First-principles data

crystal & space group & theory & result & expt. \\
\hline
Pb2CoTeO6 & R-3 & hybrid DFT (HSE06) & max. abs. magnetic moment per Co atom (within atomic spheres) 2.64 Bohr magnetons & Pb2CoTeO6 (monoclinic ordered double perovskite, P21/c): ordered moment 2.43 μB (for Co, 5 K, neutron powder diffraction) \\
Cs2SnVCl6 & Fm-3m & hybrid DFT (HSE06) & max. abs. magnetic moment per V atom (within atomic spheres) 2.51 Bohr magnetons & - \\
cubic LaNiO$_3$ & Pm$\bar{3}$m & hybrid DFT (HSE06) & max. abs. magnetic moment per Ni atom (within atomic spheres) 1.18 Bohr magnetons & - \\
tetragonal Fr$_4$O$_5$At & I4 & hybrid DFT (HSE06) & max. abs. magnetic moment per O atom (within atomic spheres) 0.21 Bohr magnetons & - \\
monoclinic Ba$_5$ScTi$_4$O$_{15}$ & Cm & hybrid DFT (HSE06) & max. abs. magnetic moment per O atom (within atomic spheres) 0.15 Bohr magnetons & - \\
rhombohedral FrUCl$_6$ & R$\bar{3}$m & hybrid DFT (HSE06) & max. abs. magnetic moment per U atom (within atomic spheres) 1.06 Bohr magnetons & - \\
triclinic Li$_3$Mn$_2$O$_5$ & P$\bar{1}$ & hybrid DFT (HSE06) & max. abs. magnetic moment per Mn atom (within atomic spheres) 3.28 Bohr magnetons & - \\
BaMgNiF7 & P21/c & hybrid DFT (HSE06) & max. abs. magnetic moment per Ni atom (within atomic spheres) 0.85 Bohr magnetons & - \\
monoclinic Hf$_2$Fe$_2$Si$_2$C & C2/m & hybrid DFT (HSE06) & max. abs. magnetic moment per Fe atom (within atomic spheres) 1.61 Bohr magnetons & - \\
monoclinic LaCe$_2$YN$_4$ & P2/m & hybrid DFT (HSE06) & max. abs. magnetic moment per Ce atom (within atomic spheres) 0.90 Bohr magnetons & - \\
monoclinic Ti$_3$O(PO$_4$)$_3$ & P2$_1$/m & hybrid DFT (HSE06) & max. abs. magnetic moment per Ti atom (within atomic spheres) 0.69 Bohr magnetons & - \\
tetragonal K$_2$CrVN$_4$ & I$\bar{4}$ & hybrid DFT (HSE06) & max. abs. magnetic moment per Cr atom (within atomic spheres) 0.97 Bohr magnetons; max. abs. magnetic moment per V atom (within atomic spheres) 0.38 Bohr magnetons; max. abs. magnetic moment per N atom (within atomic spheres) 0.17 Bohr magnetons & - \\
triclinic SrZnCr(PO$_4$)$_2$ & P$\bar{1}$ & hybrid DFT (HSE06) & max. abs. magnetic moment per Cr atom (within atomic spheres) 3.08 Bohr magnetons & - \\
rhombohedral Sr$_3$Mn$_2$O$_8$ & R$\bar{3}$m & hybrid DFT (HSE06) & max. abs. magnetic moment per Mn atom (within atomic spheres) 1.54 Bohr magnetons & - \\
monoclinic Ca$_2$Rh$_3$O$_8$ & C2/m & hybrid DFT (HSE06) & max. abs. magnetic moment per Rh atom (within atomic spheres) 0.55 Bohr magnetons; max. abs. magnetic moment per O atom (within atomic spheres) 0.27 Bohr magnetons & - \\
monoclinic Ba$_4$AuBiI$_2$ & P2/m & hybrid DFT (HSE06) & max. abs. magnetic moment per Au atom (within atomic spheres) 0.14 Bohr magnetons; max. abs. magnetic moment per Ba atom (within atomic spheres) 0.11 Bohr magnetons & - \\
triclinic Ra$_2$Cu$_2$VF$_{12}$ & P$\bar{1}$ & hybrid DFT (HSE06) & max. abs. magnetic moment per Cu atom (within atomic spheres) 0.81 Bohr magnetons; max. abs. magnetic moment per V atom (within atomic spheres) 0.77 Bohr magnetons & - \\
monoclinic KTlMnBr$_4$ & P2$_1$/m & hybrid DFT (HSE06) & max. abs. magnetic moment per Mn atom (within atomic spheres) 4.40 Bohr magnetons & - \\
monoclinic NaTiBr$_4$ & P2/m & hybrid DFT (HSE06) & max. abs. magnetic moment per Ti atom (within atomic spheres) 0.88 Bohr magnetons & - \\
orthorhombic CoAuSnSe$_3$ & Cmcm & hybrid DFT (HSE06) & max. abs. magnetic moment per Co atom (within atomic spheres) 0.95 Bohr magnetons & - \\
orthorhombic K$_3$Li$_2$F$_6$ & Fmmm & hybrid DFT (HSE06) & max. abs. magnetic moment per F atom (within atomic spheres) 0.25 Bohr magnetons & - \\